compound; space group; case; theory; remark; result; lab value
Cd2Zn2STe2Se; Pm; -; BEEF-vdW; -; wavenumber of the lowest-lying optical phonon at the Brillouin zone centre (negative if imaginary) 18.15 cm-1; -
AlICl6; P21, no. 4; selenium atom occupying a chlorine lattice site, 2a site (0.31, 0.71, 0.47), in equilibrium with the host's decomposition products; r2SCAN+rVV10 with HSE06 band edges; further charges may be stable; "defect formation energy ΔH_D,q (q = 0, E_F = E_V) 2.82 eV; defect formation energy ΔH_D,q (q = -1, E_F = E_V) 4.91 eV"; -
lanthanum magnesium aluminum sulfide (La3MgAlS7); P63, no. 173; -; r²SCAN; signs depend on the cell's orientation; "piezoelectric strain constant d14 -0.9 pC/N; piezoelectric strain constant d15 2.4 pC/N; piezoelectric strain constant d31 15.3 pC/N; piezoelectric strain constant d33 -46.9 pC/N"; -
pyrite-type RuO2; -; -; rVV10; -; E_form -1.20 eV/atom; RuO2 (P42/mnm): formation enthalpy -72.8 kcal/mol (298 K)
C9H9Br3N2O3; P-1; -; r2SCAN+rVV10; -; "energy above the hull (EAH) 284 meV atom⁻¹; cohesive energy per atom 4.61 eV/atom; mass density 2.36 g/cm^3"; -
PbGe8Si3; P3m1; -; optB88-vdW; -; wavenumber of the lowest-lying optical phonon at the Brillouin zone centre (negative if imaginary) 31.64 cm-1; -
Zr-Ni-Ga compound ZrNi6Ga6; Immm, no. 71; -; r²SCAN; -; "Ga 4p electron count per atom (filled states) 2.3; centroid of the occupied Ga 4p PDOS (E_F = 0) -4.02 eV"; -
Pr-Pt compound PrPt; Pnma, no. 62; -; r²SCAN; -; "shear modulus 30.5 GPa; Young's modulus E 82.9 GPa; Poisson ratio (ν) 0.36; mass density 11.3 g/cm^3; bulk modulus B 97.3 GPa; A^U 0.31"; -
NiZnAl4; I41/amd; -; r²SCAN; -; bulk modulus B_0 102 GPa; -
Y5Au2Si2; Cmce; -; r²SCAN; -; bulk modulus B_0 80 GPa; -
hexagonal BaZrSe3; P63/mmc; -; r2SCAN with spin–orbit coupling; The undoped crystal's own electrons and holes change the coefficient by 10 μV/K or more up to 10¹⁹ per cm³ at 300 K, up to 10²⁰ at 600 K and up to 10²⁰ at 900 K, and the second set's often at heavier doping and lower temperature too. Those values hang on the gap, and on giving electrons and holes the same relaxation time. r2SCAN can close a real gap. HSE06 gives these bands a gap of 0.02 eV; "Seebeck coefficient S_a of the undoped material at 300 K 83 μV K⁻¹; Seebeck coefficient S_a of the undoped material at 600 K 102 μV K⁻¹; Seebeck coefficient S_a of the undoped material at 900 K 132 μV K⁻¹; thermoelectric power of the undoped crystal parallel to the c axis at 300 K -183 μV K⁻¹; thermoelectric power of the undoped crystal parallel to the c axis at 600 K -178 μV K⁻¹; thermoelectric power of the undoped crystal parallel to the c axis at 900 K -169 μV K⁻¹"; -
Cu2Al2Te3S; C2; F on Te's site, site 2a at 0 0.73 0, in the growth that favours it most; r2SCAN+rVV10 with HSE06 band edges; -; "defect formation energy ΔH_D,q (q = +1, E_F = E_V) 1.50 eV; defect formation energy ΔH_D,q (q = 0, E_F = E_V) 2.89 eV; defect formation energy ΔH_D,q (q = -1, E_F = E_V) 3.92 eV"; -
AuKPSe2S; C2/m, no. 12; -; r2SCAN+rVV10; -; "energy above the hull (EAH) 3 meV atom⁻¹; cohesive energy per atom 3.39 eV/atom; mass density 4.89 g/cm^3; energy of formation including the spin-orbit interaction -0.583 eV/atom"; -
AlGeS; R-3m, no. 166; -; r2SCAN+rVV10; -; "energy above the hull (EAH) 66 meV atom⁻¹; cohesive energy per atom 4.29 eV/atom; mass density 3.29 g/cm^3"; -
tetragonal RbAlF4 (001) with a cubic TaN (100) overlayer; -; -; r2SCAN+rVV10 with HSE06 band edges; this method failed a lab check: a barrier's change between two metals on one substrate; "Schottky barrier Φ_n 4.56 eV; Schottky barrier Φ_p 5.10 eV"; -
SrCo3Ga2; P6/mmm; -; r²SCAN; -; "Co quadrupolar coupling constant C_Q (absolute value) 39.3 MHz; position of the highest-frequency peak in the cobalt NQR spectrum 8.29 MHz; electric field gradient V_zz at Ga -5.63 ×10²¹ V/m²; η_Q(Ga) 0.00; Ga quadrupolar coupling constant C_Q (absolute value) 23.3 MHz; position of the highest-frequency peak in the gallium NQR spectrum 11.6 MHz"; -
La3GaOS5; Pnma; -; r²SCAN; -; average volume per atom 22.0 A^3/atom; volume 21.67 Å³/atom (diffraction)
Na3Bi3USe8; R-3m; -; r2SCAN+rVV10; -; "mean Bader basin volume V_Bader of Na 9.7 Å³; mean Bader basin volume V_Bader of Bi 23.4 Å³; mean Bader basin volume V_Bader of U 20.8 Å³; mean Bader basin volume V_Bader of Se 37.2 Å³"; -
C10H11ClO4S; P21, no. 4; -; r2SCAN+rVV10 shifted to the HSE06 gap; -; "refractive index at 589 nm nearly normal to the ab plane 1.72; real part of the refractive index for E ∥ b at 589 nm 1.73; index of refraction at 6° to the a-axis for a wavelength of 589 nm 1.78"; -
cesium erbium oxide (CsErO2); I-42d, no. 122; -; PBE0; -; "high-frequency dielectric constant 2.95; lowest optical phonon frequency at Γ 48 cm-1; wavenumber of the highest vibrational mode at the Brillouin zone center with TO–LO splitting 708 cm-1"; -
Y6Sb3As2Te; C2/m; -; r2SCAN+rVV10; -; "average Bader charge of Y 1.76 e; average Bader charge of Sb -1.76 e; average Bader charge of As -1.91 e; average Bader charge of Te -1.43 e"; -
rock-salt MgO; -; interstitial iron atom; r2SCAN with HSE06 band edges; further charges may be stable; "triple donor level (3+/2+) above E_v 1.36 eV; triple donor level (3+/2+) below E_c 5.18 eV; double donor level (2+/+) above E_v 3.47 eV; double donor level (2+/+) below E_c 3.07 eV; donor level (+/0) above E_v 5.32 eV; donor level (+/0) below E_c 1.23 eV"; -
wurtzite GaN; P63mc, no. 186; phosphorus atom occupying a gallium lattice site, growth conditions most conducive to defect formation; r2SCAN with HSE06 band edges; further charges may be stable; formation energy with the Fermi level at midgap 0.67 eV; -
SrSnO3; C2/m; -; r²SCAN; -; E_form -2.36 eV/atom; -
sodium lead arsenide (NaPbAs); P63mc, no. 186; -; r2SCAN+rVV10 shifted to the HSE06 gap; -; "long-wavelength refractive index 3.59; high-frequency dielectric constant 12.9; refractive index n (λ = 589 nm) 4.86; long-wavelength refractive-index anisotropy 0.274; optical anisotropy Δn (589 nm) 1.004; absorption threshold for vertical transitions at α = 1 μm⁻¹ 0.89 eV"; -
AlLiAs2O7; C2, no. 5; -; r²SCAN; -; "ratio of bulk to shear moduli (K/G) 2.20; longitudinal wave velocity 6.85 km/s; transverse wave speed c_T 3.64 km/s; average elastic wave velocity v_m 4.07 km/s; characteristic Debye temperature Θ 549 K; κ_ph,min 1.6 W/m·K"; -
tetragonal PbTeO3; -; -; r²SCAN; -; "Pb 6s electron count per atom (filled states) 1.8; occupied Pb 6s band center relative to the valence band maximum -5.20 eV; Pb 6p electron count per atom (filled states) 1.0; occupied Pb 6p band center relative to the valence band maximum -3.00 eV; Te 5s electron count per atom (filled states) 1.3; occupied Te 5s band center relative to the valence band maximum -8.17 eV"; -
Na2MgTiTe4; P2/m; -; GGA-PBEsol; -; wavenumber of the lowest-lying optical phonon at the Brillouin zone centre (negative if imaginary) 44.20 cm-1; -
Zr-V-Mo compound Zr2VMo3; R-3m, no. 166; -; r²SCAN; metallic, and in good metals electrons carry most of the heat; "ratio of bulk to shear moduli (K/G) 3.21; longitudinal wave velocity 5.69 km/s; transverse wave speed c_T 2.67 km/s; average elastic wave velocity v_m 3.01 km/s; characteristic Debye temperature Θ 343 K; κ_ph,min 0.90 W/m·K"; -
barium copper uranium selenide (Ba2Cu2USe6); C2/m, no. 12; -; r2SCAN+rVV10; -; "energy above the hull (EAH) 125 meV atom⁻¹; cohesive energy per atom 4.47 eV/atom; mass density 6.06 g/cm^3; energy of formation including the spin-orbit interaction -1.312 eV/atom"; -
vanadium ruthenium silicide (VRu3Si2); P4/mmm, no. 123; -; r²SCAN; -; "μ_0M_s 0.18 T; Fermi-level spin polarization 56 %"; -
indium aluminum chloride (InAl2Cl8); C2/m, no. 12; -; r2SCAN+rVV10 shifted to the HSE06 gap; -; "calculated onset energy in excess of the band gap E_g 0.05 eV; absorption threshold for vertical transitions at α = 10 μm⁻¹ 1.21 eV; direct optical absorption coefficient α at λ = 589 nm 0.00 per μm; ideal solar conversion efficiency of a 0.5 micron thick PV cell without phonon-assisted absorption 4.4 %"; -